Reported measurements

## Tl3PO4 (hexagonal, P63, Z = 2)
Measured results
unit-cell volume: 309 Å³

## BaPuO3 (Pnma, Z = 4, diffraction)
Measured results
unit-cell volume: 336.8 Å³

## SrF2 (Fm-3m, Z = 4)
Measured results
unit-cell volume: 193.1 Å³

## TaGa3 (I4/mmm, Z = 2, diffraction)
Measured results
unit-cell volume: 128.4 Å³

## Cd2Re2O7 (cubic pyrochlore, Fd-3m, Z = 8, 300 K, powder X-ray diffraction)
Measured results
unit-cell volume: 1069 Å³

## Cu3Se2 (umangite, tetragonal, P-421m, 10 atoms per cell)
Measured results
unit-cell volume: 175.3 Å³

## LuC2 (CaC2 type, I4/mmm, Z = 2, 297 K, neutron diffraction)
Measured results
unit-cell volume: 75.71 Å³

## Fe2Lu (MgCu2 type, Fd-3m, Z = 8)
Measured results
unit-cell volume: 376.1 Å³

## Ca3La3B5O15 (P63mc, Z = 2, 293 K, diffraction)
Measured results
unit-cell volume: 614.4 Å³

## Zn4B6O13 (I-43m, 46 atoms per cell, 180 K, diffraction)
Measured results
unit-cell volume: 417.4 Å³

## CsSnI3 (β, tetragonal, P4/mbm, 10 atoms per cell, phase stable between 351 and 426 K)
Measured results
unit-cell volume: 481.8 Å³

## UGeTe (I4/mmm, Z = 4, diffraction)
Measured results
unit-cell volume: 296.7 Å³

## Be2Mo (C14, P63/mmc, 12 atoms per cell)
Measured results
unit-cell volume: 125.2 Å³

## KNbO3 (cubic perovskite, Pm-3m, Z = 1, cubic phase, above Curie temperature)
Measured results
unit-cell volume: 65.01 Å³

## SrAg2Si2 (ThCr2Si2 type, I4/mmm, Z = 2, X-ray diffraction)
Measured results
unit-cell volume: 201.1 Å³

## ThH18S2O17 (P21/m, 76 atoms per cell, 298 K, diffraction)
Measured results
unit-cell volume: 704.5 Å³